DFT (r2SCAN) run on CrNiRh (Imm2) finished: mean spins within spheres (Cr) = 2.49 μB
DD-r²SCANH with spin-orbit coupling run on ZnTa2O6 (P42/mnm) finished: excess of the least direct gap over the band gap by DD-r2SCANH = 0.00 eV
r²SCAN+rVV10 run on Tl₄CrPu₃S₈ (R3̄m, No. 166) finished: energy above hull = 44 meV/atom, cohesive energy = 4.36 eV/atom, density = 7.64 g/cm³, formation energy with spin-orbit coupling = -1.262 eV/atom
r²SCAN+rVV10 run on (H3O)Cl·5H2O (Pbcm) finished: energy of formation = -1.1 eV per atom
PET-OMat-S (machine-learned potential) run on CsCd4Bi3 (P4/mmm) finished: bulk modulus = 17 GPa
DFT (r2SCAN) run on Ag₈MnHf₄O₄(PO₄)₇ (P1, No. 1) finished: shear modulus = 23 GPa, Young's modulus = 60 GPa
DFT (r2SCAN) run on (100)-oriented La₃Ga₄Al₂ surface (C2/m, No. 12), top layer half a layer of La, then Ga finished: tensile surface stress averaged over directions = 0.1 N/m
r²SCAN+SOC run on Li₂ZrTeO₆ (R3, No. 146) finished: valence spin splitting = 2 meV, conduction spin splitting = 0.00 meV
r²SCAN+rVV10 with HSE06 band edges run on platinum diarsenide (100) [Pa3̄] on top of cesium fluoride (100) [Fm3̄m] finished: valence offset (film less substrate) = 1.97 eV
DFT (r2SCAN) run on (103)-oriented MnPdZn surface (P4/mmm, No. 123) finished: work function = 4.6 eV
hybrid DFT (HSE06) run on α-LiFeO2-type LiInO₂ finished: calculated least direct gap = 4.10 eV, calculated band gap with spin-orbit coupling = 3.39 eV [measured: optical gap 4.0 eV (from a Tauc plot, at an unstated temperature, by diffuse reflectance, on a powder)]
hybrid DFT (HSE06) run on HfO₂ (Pca2₁, No. 29), oxygen–hafnium divacancy (V_O–V_Hf) (remark: v_Hf–v_O(-4) may not be converged) finished: transition level above valence band (-3/-4) = 5.48 eV, transition level below conduction band (-3/-4) = 0.60 eV